{"formula": "Ag3VTe4", "sg": "P-43m", "case": "-2% biaxial strain in the (110) plane", "xc": "PBEsol", "remark": "without LO-TO splitting", "highest Γ-point phonon frequency [cm^-1]": 258}
{"formula": "BaSrZnN2", "sg": "I4mm", "xc": "r2SCAN", "remark": "without LO-TO splitting", "highest Γ-point phonon frequency [cm^-1]": 668}
{"formula": "HfMo3N4", "sg": "Pm-3m", "xc": "PBEsol", "remark": "without LO-TO splitting", "highest Γ-point phonon frequency [cm^-1]": 512}
{"formula": "CdZn4S3Te2", "sg": "R3m", "case": "-1.5% biaxial strain in the (11-20) plane", "xc": "PBEsol", "remark": "without LO-TO splitting", "highest Γ-point phonon frequency [cm^-1]": 337}
{"formula": "ZnWO4", "sg": "I41/a", "xc": "HSE06", "remark": "without LO-TO splitting", "highest Γ-point phonon frequency [cm^-1]": 938, "experimental value": "ZnWO4 (P2/c): highest zone-centre phonon = 906.9 cm⁻¹ (Raman scattering)"}
{"formula": "ZrV4Mo", "sg": "F-43m", "xc": "PET-MAD-S 1.6 (machine-learned potential)", "remark": "without LO-TO splitting", "highest Γ-point phonon frequency [cm^-1]": 317}
{"formula": "RbVCl3", "sg": "P63/mmc", "xc": "MACE-MPA-0 (machine-learned potential)", "remark": "not the ground state; without LO-TO splitting", "highest Γ-point phonon frequency [cm^-1]": 256}
{"formula": "Al4N3P", "sg": "Pm", "case": "+3% biaxial strain in the (001) plane", "xc": "HISS", "remark": "without LO-TO splitting", "highest Γ-point phonon frequency [cm^-1]": 725}
{"formula": "Mg4GeTe3S2", "sg": "Cm", "xc": "PBEsol", "remark": "without LO-TO splitting", "highest Γ-point phonon frequency [cm^-1]": 285}
{"formula": "stibnite Sb2S3", "sg": "Pnma", "xc": "r2SCAN+rVV10", "remark": "without LO-TO splitting", "highest Γ-point phonon frequency [cm^-1]": 343}
{"formula": "BaSrRhH5", "sg": "Imm2", "xc": "SevenNet-l3i5 (machine-learned potential)", "remark": "without LO-TO splitting", "highest Γ-point phonon frequency [cm^-1]": 1564}
{"formula": "Ba2SrLa3Ca6", "sg": "I4mm", "case": "-1.5% biaxial strain in the (110) plane", "xc": "r2SCAN", "remark": "without LO-TO splitting", "highest Γ-point phonon frequency [cm^-1]": 153}
{"formula": "SrAgZn", "sg": "Imm2", "xc": "PET-OMAD-S (machine-learned potential)", "remark": "without LO-TO splitting", "highest Γ-point phonon frequency [cm^-1]": 145}
{"formula": "LuScC3N6", "sg": "Cm", "xc": "PET-OMat-S (machine-learned potential)", "remark": "without LO-TO splitting", "highest Γ-point phonon frequency [cm^-1]": 2105}
{"formula": "KAgPo", "sg": "P4/nmm", "xc": "r2SCAN", "remark": "without LO-TO splitting", "highest Γ-point phonon frequency [cm^-1]": 119}
{"formula": "FeBi6O12", "sg": "R-3", "xc": "CHGNet 0.3.0 (machine-learned potential)", "remark": "without LO-TO splitting", "highest Γ-point phonon frequency [cm^-1]": 526}